Simulation summary

At the r2SCAN level, LuAg₄ in I4/m shows an electron-phonon resistivity at 300 K of 8.8 μΩ cm.

According to r2SCAN, Sr₄Zn in Pm3̄m has an electron-phonon resistivity at 300 K of 59.4 μΩ cm.

According to r2SCAN, Sc₂GeTe in R3m (remark: doubtful) has an electron-phonon resistivity at 300 K of 41.6 μΩ cm.

According to r2SCAN, GaZr₆N₄ in Cmcm has an electron-phonon resistivity at 300 K of 60.0 μΩ cm.

At the r2SCAN level, Sr4Bi3 in I-43d shows an electron-phonon resistivity at 300 K of 180.0 μΩ cm.

At the r2SCAN level, Pt₂CuIn in P4/mmm shows an electron-phonon resistivity at 300 K of 7.2 μΩ cm.

At the r2SCAN level, In₃S₄ in Fd3̄m shows an electron-phonon resistivity at 300 K of 145.2 μΩ cm.

According to r2SCAN, Sn5C in P3m1 (remark: doubtful) has an electron-phonon resistivity at 300 K of 114.6 μΩ cm.

At the PBEsol level, Ti₃V₃Al₂C₄ in P3̄m1 (fixed Ti₃Ta₃Al₂C₄ cell) shows an electron-phonon resistivity at 300 K of 31.0 μΩ cm.

According to PBEsol, TiNbGe in P4/nmm has an electron-phonon resistivity at 300 K of 19.6 μΩ cm.

According to r2SCAN, Nb₂Sn in I4/mmm has an electron-phonon resistivity at 300 K of 23.0 μΩ cm.

According to r2SCAN, Ca₃Cu₄Zn₄ in I4̄3m has an electron-phonon resistivity at 300 K of 24.0 μΩ cm.

According to r2SCAN, CaTaGe in P4/nmm has an electron-phonon resistivity at 300 K of 40.9 μΩ cm.

According to PBEsol, half-Heusler MnNiSb in F-43m has an electron-phonon resistivity at 300 K of 9.2 μΩ cm. In the lab, it shows a resistivity of 23 μΩ cm (295 K).

According to r2SCAN, Ca₂LaNi in P4mm has an electron-phonon resistivity at 300 K of 42.6 μΩ cm.

At the r2SCAN level, Mg₂In in I4/mmm shows an electron-phonon resistivity at 300 K of 5.2 μΩ cm.

According to r2SCAN, Sc₃C in P6₃/mcm has an electron-phonon resistivity at 300 K of 62.0 μΩ cm.

According to PBEsol + SOC, CaYPt2 in P4/mmm has an electron-phonon resistivity at 300 K of 8.4 μΩ cm.

At the PBEsol + SOC level, Y2VIr3 in R-3m shows an electron-phonon resistivity at 300 K of 24.0 μΩ cm.

According to r2SCAN, Ni3PtZn4 in I4/mmm has an electron-phonon resistivity at 300 K of 4.2 μΩ cm.

According to r2SCAN, TiPd₅Ge in P4/mmm has an electron-phonon resistivity at 300 K of 24.0 μΩ cm.